Computed values

- potassium bromide (Pm-3m, cubic): GGA-PBEsol atomic volume 30.5 Å³ per atom; vs experimental value: KBr (Fm-3m): volume 35.69 Å³/atom (diffraction)
- ZnAlSbTe (Cc, monoclinic): r2SCAN+rVV10 computed E_g 1.76 eV